First-principles data

r2SCAN run on Lu4Nb3SbO16 [C2, #5] finished: atomic volume = 12 Å³ per atom
AM05 run on ScAlO3 [C2/m, #12] finished: atomic volume = 11 Å³ per atom; vs measured: ScAlO3 (Pnma): volume 9.30 Å³/atom (293 K, diffraction)
PBE run on RbNaGd2O4 [Cmcm, #63] finished: atomic volume = 17 Å³ per atom
r2SCAN run on NiH [Fm-3m, #225] finished: atomic volume = 6 Å³ per atom
PBE run on Ti2TaN3 [Immm, #71] finished: atomic volume = 10 Å³ per atom
r2SCAN run on LiNO2 [Imm2, #44] finished: atomic volume = 10 Å³ per atom
PBE run on rutile PdF2 finished: atomic volume = 15 Å³ per atom; vs measured: volume 13.64 Å³/atom (diffraction)
r2SCAN run on Cs2BaS2 [Ibam, #72] finished: atomic volume = 45 Å³ per atom